Simulation summary

formula, space group, system, method, remark, theoretical bandgap energy [eV], lab value
CuAlSeS, I212121, -, HSE06 hybrid DFT, -, 2.66, -
Nb₂CuO₆, P-1, -, HSE06 hybrid DFT, -, 3.77, Nb2CuO6 (phase not stated): band gap = 1.9 eV
YPbLiCl₆, P-31c, -, r2SCAN+rVV10, -, 4.31, -
HBr phase III, Cmc2₁, "under biaxial strain of +2.4% in the (001) plane, other dimensions fixed", HSE06@PBE, -, 5.92, -
SrReO3, C2/m, -, HSE06 hybrid DFT, -, 1.84, -
PuScRbCl₆, P-31c, -, HSE06 hybrid DFT, -, 1.07, -
BaAs3, C2/m, +2% uniaxial strain along [001], DFT-LDA, -, 0.00, -
D019 SnNi₃, -, -2.4% strain applied along the [1-100] axis, HSE06 hybrid DFT, -, 0.00, "unstrained SnNi3 (P63/mmc): band gap = 0 eV (a metal, no gap)"
ordered Rb₁.₅Na₀.₅AuSb, Pm, using the K₃NaAu₂Sb₂ cell parameters, HSE06 hybrid DFT, -, 1.36, -
SnIn₄NaSb₃, P-43m, -, r2SCAN+rVV10, -, 0.00, -
K₃RbCs₂H₆, C2/m, -, HSE06 hybrid DFT, -, 3.65, -
TaLaBa₂O₆, R-3, -, GW (G0W0 from PBE), "doubtful: the cells may differ in a second way, such as a distortion that only some of them made, so their differences needn't come from the stated change", 5.06, -
AuPt₄Ba₂Ge₃, P-4m2, -, r2SCAN meta-GGA, -, 0.00, -
chalcopyrite GaCuTe₂, I-42d, -, r2SCAN meta-GGA, -, 0.72, band gap = 1.24 eV (chalcopyrite)
Ga₄NiTm, Cmcm, -, r2SCAN meta-GGA, 4f levels left out, 0.00, -
Sr2Au3Ga, Fmmm, -, r2SCAN meta-GGA, -, 0.00, -
Mn₃Ti₂Zr₃, R-3m, -, r2SCAN meta-GGA, -, 0.00, -
GaGdO₃, R-3c, using the GdAlO₃ cell parameters, TASK, -, 5.72, -
zinc blende CuI, -, -, GW (G0W0 from PBE), -, 1.81, "band gap = 2.95 eV (sphalerite, 298 K, direct)"
Cd3SeTe2, Pmm2, -, rev-vdW-DF2, -, 0.24, -
CuAsO₄, C2/m, -, HSE06 hybrid DFT, -, 2.24, -
WBaTeO₅F₂, P2₁/c, -, HSE06 hybrid DFT, -, 4.55, -
K₂SiP₂, Ibam, -, HSE06 hybrid DFT, -, 1.98, -
In₃AlGeO₈, Cm, -, HSE06 hybrid DFT, -, 3.00, -
BiMgRb, P4/nmm, -, mBEEF, -, 0.68, -
RuCo₂Si₂, R3m, -, HSE06 hybrid DFT, -, 0.00, -
SrBi4S7, Cm, -, HSE06 hybrid DFT, -, 1.62, -
RhCoBaO₆, P1, -, HSE06 hybrid DFT, -, 1.41, -
SnSr₂S₄, Ama2, -, HSE06 hybrid DFT, -, 3.61, -
FeP₄O₁₁, P2₁/c, -, HSE06 hybrid DFT, -, 3.95, -
Bi₂PrO₄Cl, P4/mmm, -, HSE06 hybrid DFT, 4f levels left out, 2.22, -
PtCdF6, R-3, -, revM11, -, 10.54, -